Calculations on Te vacancy in YAlTeO6 [P-31c] (in the growth that favours it most) with r2SCAN with HSE06 band edges yield a formation energy E_f of the defect with charge +1 for a Fermi level at the top of the valence band of 8.31 eV, a formation energy E_f of the defect with charge 0 for a Fermi level at the top of the valence band of 10.61 eV, a formation energy E_f of the defect with charge -1 for a Fermi level at the top of the valence band of 13.03 eV and a formation energy E_f of the defect with charge -2 for a Fermi level at the top of the valence band of 16.05 eV. With PET-OMat-S+D3(BJ) (machine-learned potential), we obtain for YTeCl [P4/nmm] a lowest optical phonon frequency at Γ (imaginary shown as negative) of 78.37 cm^-1, an average lattice thermal conductivity at room temperature of 4.322 W/m·K, a κL perpendicular to c at room temperature of 4.901 W/m·K, a lattice thermal conductivity parallel to c (300 K) of 3.163 W/m·K and a mean κ_lat of the monoisotopic crystal at room temperature of 4.401 W/m·K. With r²SCAN, we obtain for FeNi6Al [P4/mmm] a magnetization M of 0.79 μ_B/atom. With optB86b-vdW, we obtain for NiAl [P6/mmm] an average volume per atom of 13.9 A^3/atom. In experiments on NiAl (Pm-3m), the volume is 11.96 Å³/atom (diffraction). Calculations on SrZn₄Si₂ [Cmmm] with r²SCAN yield an imaginary part of the dielectric constant due to interband transitions at 3 eV of 23 and an imaginary part of the dielectric constant due to interband transitions at 5 eV of 6.0. Calculations on CsNdTa₂O₇ [P4/mmm] with r²SCAN yield an average volume per atom of 15.6 A^3/atom. With r2SCANh, of the electrons alone, at long wavelengths, we obtain for Bi₂(SeO₃)₂(SeO₄) [C2/c] a Δn of 0.170 and an index of refraction (n) of 1.954. With r2SCAN+rVV10, we obtain for Cs₂Hg₂CrBr₄ [I4/mmm] a Cs 5p PDOS per atom integrated over occupied states of 6.0, a centre of gravity of the occupied Cs 5p states with respect to the top of the valence band of -8.64 eV, a Hg 5d PDOS per atom integrated over occupied states of 10, a centre of gravity of the occupied Hg 5d states with respect to the top of the valence band of -6.25 eV, a Cr 3d PDOS per atom integrated over occupied states of 4.7 and a centre of gravity of the occupied Cr 3d states with respect to the top of the valence band of -2.02 eV. With r²SCAN, we obtain for inverse spinel MgGa₂O₄ [Imma] a lattice parameter along the a axis of 5.814 Å, a lattice parameter b of 5.898 Å, a lattice parameter c of 8.241 Å, a ρ of 5.352 g/cm³ and an average nearest-neighbor distance of 1.907 Å. Experiment gives MgGa2O4 (spinel, Fd-3m) a density of 5.298 g/cm³ (X-ray density). With PBEsol+DMFT, we obtain for WPdPt [Cmcm] a long-time d-shell moment in the paramagnet (maximum over sites) of 0.023 μ_B, a largest equal-time local magnetic moment of any d shell of 0.801 μ_B and a m*/m_band of 1.013. With r2SCAN+rVV10, we obtain for Y₇IrBr₁₂ [R3̄] a ΔEf of -1.87 eV per atom. With r²SCAN, we obtain for ScTaN₂O [Fmmm] a ΔEf of -1.93 eV per atom. Calculations on NbRh₄Al [F4̄3m] with PBEsol yield a bulk modulus of 236 GPa. With r²SCAN, we obtain for ScZr₃F₁₅ [R3̄c] an ε(0) of 10.4. Calculations on SrAgZnGa2 [I-4m2] with r²SCAN yield a density of electronic states at εF of 0.44 per eV per atom. Calculations on Pm₆TcO₁₂ [R3̄] with r²SCAN yield a ΔEf of -3.26 eV per atom. Calculations on electrons in monoclinic LiYO₂ [P2₁/c] with HSE06+SOC yield a thermoelectric power at room temperature and a carrier density of 1e+18 cm⁻³ of -402 uV/K, a thermoelectric power at room temperature and a carrier density of 1e+19 cm⁻³ of -212 uV/K and a thermoelectric power at room temperature and a carrier density of 1e+20 cm⁻³ of -68 uV/K. Calculations on the Nb₃Te(100) [Pm3̄n]/InSbS₃(001) [Pnma] interface with r2SCAN+rVV10 (remark: this method failed a lab check: work of separation) yield an interface separation energy of 2.53 J/m2. With r2SCAN+rVV10, we obtain for CsPuCl₆ [P3̄1c] a ΔEf of -1.96 eV per atom. With r2SCAN+U, we obtain for LuNi7O12 [Im-3] a Lu 5d partial density of states at the Fermi level per eV per Lu atom of 0.014, a Lu 4f partial density of states at the Fermi level per eV per Lu atom of 0.002, a Ni 3d partial density of states at the Fermi level per eV per Ni atom of 0.15 and an O 2p partial density of states at the Fermi level per eV per O atom of 0.15. With r2SCAN+U, we obtain for Li₄FeCr₃O₈ [C2/m] an energy above the convex hull of 7 meV/atom and a ρ of 4.32 g/cm³. Calculations on Al₅Si₁₈C₂₀PN₄ [Pm] with r²SCAN yield a ΔEf of -0.48 eV per atom. With r2SCAN+rVV10, we obtain for the silica(100) [P4₁2₁2]/hafnium trisulfide (001) [P2₁/m] interface a closest atomic contact across the interface of 2.31 Å. Calculations on C₉H₁₄F₆N₃P [P1̄] with r2SCAN+rVV10 yield an effective electron mass at 26° to the [101̄] direction of 1.3 m₀, an effective electron mass at 19° to the [11̄1] direction of 3.2 m₀ and an effective electron mass at 12° to the [110] direction of 4.7 m₀.